crystal & space group & case & theory & remark & result & measured \\
\hline
zinc-blende Si0.5Ge0.5 & - & ε_biax = +0.5% in the (001) plane & PBEsol & - & electron effective mass m* 0.28 m0 & - \\
CuNi2Si & Fm-3m & - & SevenNet-0 (machine-learned potential) & - & minimum optical phonon frequency ω_min at the Γ point (imaginary modes negative) 157.3 cm⁻¹ & - \\
CrO3 & No. 40 & non-spin-polarized & r²SCAN+U & - & volumetric mass density 2.82 g/cm³ & CrO3 (Ama2): density 2.74 g/cm³ \\
ordered Ga0.875Al0.125P & No. 115 & ε_biax = -2.4% in the (001) plane & PBEsol & - & volume 19.6 A^3/atom & - \\
InGaPAs & P3m1 & - & GW (G₀W₀@PBEsol) & - & calculated band gap E_g 0.99 eV & - \\
CeBa2Cs2O5 & No. 5 & - & r2SCAN & - & ΔH_f -2.58 eV/atom & - \\
BaPd2Sb2 & I4/mmm & - & r²SCAN+rVV10 & - & volume 24.6 A^3/atom & - \\
TiN: the TiN(001) surface with 2 O and 1 H added, and 1 N removed, structure 9b306c & - & - & r2SCAN & - & energy change from the start -0.44 eV & - \\
VTaC2 & No. 187 & - & PET-OMat-S (machine-learned potential) & - & minimum optical phonon frequency ω_min at the Γ point (imaginary modes negative) 221.2 cm⁻¹ & - \\
CoLaSrO4 & No. 12 & double counting: following, kelvin: 600 & PBEsol+DMFT at 600 K, paramagnetic & probably too wide & band gap of the paramagnetic state from DMFT 1.2 eV & - \\
K3VO8C & No. 8 & - & HSE06 & - & calculated band gap E_g 4.17 eV & - \\
InNaTe2 & No. 140 & - & HSE06 & - & volume 31.6 A^3/atom & volume 31.53 Å³/atom (diffraction) \\